{"formula": "CuYO2", "sg": "R-3m, No. 166", "case": "temperature: 300", "xc": "hybrid DFT (HSE06)", "c-axis lattice thermal conductivity at 300 K from the Boltzmann transport equation with HSE06 [W/mK]": 32.77}
{"formula": "SrZrSe3", "sg": "Pnma", "case": "temperature: 300", "xc": "hybrid DFT (HSE06)", "c-axis lattice thermal conductivity at 300 K from the Boltzmann transport equation with HSE06 [W/mK]": 0.82}
{"formula": "calcite-type ScBO3", "case": "temperature: 300, grain: 20", "xc": "hybrid DFT (HSE06)", "c-axis lattice thermal conductivity at 300 K from the Boltzmann transport equation with HSE06 [W/mK]": 17.70, "experimental value": "thermal conductivity 23 W/(m K) (along c, 300 K, absolute steady-state longitudinal heat flow)"}